DFT results

With r2SCAN0, we obtain for Nb$_2$K$_3$AsSe$_{11}$ (space group Cc) an atomic volume of 29 Å³ per atom. In the lab, it shows a volume of 27.76 Å³/atom (diffraction).